## Fe4Pt [I4/mmm], (101) surface
r²SCAN results
work function: 4.02 eV

## tetragonal Sr$_{2}$CoAuN(100) surface [No. 123], SrCoN-terminated, with SrAu beneath
r²SCAN results
work function: 2.61 eV

## hexagonal MgZrAl(10$\bar{1}$0) surface [No. 189], film thickness 6.8 Å
WC results
work function: 3.41 eV

## tetragonal CaRh$_{2}$Ge$_{2}$(100) surface [No. 129], film thickness 4.2 Å
GGA-PBEsol results
work function: 4.01 eV

## Rh3Al4 [R-3m], (0001) surface, 20.2 Å film
GGA-PBEsol results
work function: 4.50 eV

## tetragonal CaAg$_{4}$(101) surface [No. 87], terminated by a half layer of Ag, with Ca beneath
r²SCAN results
work function: 2.94 eV

## cubic V$_{3}$Sn(100) surface [No. 223], V-terminated, with V$_{2}$Sn beneath
r²SCAN results
work function: 3.64 eV

## ScPo [P63/mmc], (20-21) surface
r²SCAN results
work function: 3.24 eV

## Ca2MgAg3 [P-3m1], (10-10) surface, 8.7 Å film
HSE results
work function: 3.19 eV

## CuInTiS4 [Imma], (001) surface, ending in half a plane of Cu over Ti2S4
r²SCAN results
work function: 4.98 eV

## hexagonal Sc$_{3}$Cu$_{3}$SiGe$_{2}$(10$\bar{1}$0) surface [No. 189], film thickness 16.7 Å
r²SCAN results
work function: 3.14 eV

## HfTeSe$_{4}$, Cl replacing Se (next to 2 Hf and 1 Te) in a sheet, sublattice concentration 1/24
optPBE-vdW results
remark: doubtful
work function: 4.70 eV

## cubic Nb$_{3}$Sb(310) surface [No. 223]
r²SCAN results
work function: 3.91 eV

## monoclinic Ca$_{2}$RuRhO$_{6}$(110) surface [No. 12], film thickness 11.9 Å
r²SCAN results
remark: doubtful
work function: 4.86 eV

## tetragonal CeIr$_{2}$Si$_{2}$(101) surface [No. 139], Si-terminated, with Ir beneath
r²SCAN results
work function: 4.84 eV

## tetragonal HfCu$_{2}$(112) surface [No. 139]
r²SCAN results
work function: 3.48 eV

## rhombohedral LaCr$_{6}$S$_{8}$(11$\bar{2}$0) surface [No. 148], S-terminated, with CrS beneath
r²SCAN results
work function: 5.06 eV

## monoclinic IrSi(100) surface [No. 14], film thickness 16.8 Å
HISS results
work function: 5.18 eV
experimental value: IrSi (Pnma): work function 5.08 eV (photoemission in UHV)

## tetragonal Sc$_{4}$NiAu$_{3}$(214) surface [No. 123], spin-paired calculation
r²SCAN results
work function: 3.46 eV

## LiH$_{2}$N, Ni replacing Li in a sheet, with 25% nickel
LDA results
remark: doubtful
work function: 4.23 eV

## tetragonal Mg$_{7}$In(001) surface [No. 139], terminated by 2 Mg, with MgIn beneath
r²SCAN results
work function: 3.82 eV

## MgZrNi$_{2}$, (110) slab, thickness ~9 Å, Zn replacing the outermost Mg atoms
GGA-PBEsol results
work function: 4.00 eV

## tetragonal RhPt$_{2}$Al$_{3}$(110) surface [No. 123], film thickness 10.3 Å
HSE results
remark: doubtful
work function: 4.92 eV

## monoclinic Ca$_{2}$Pt$_{2}$Al(100) surface [No. 15], Ca-terminated, with Pt beneath
r²SCAN results
work function: 3.20 eV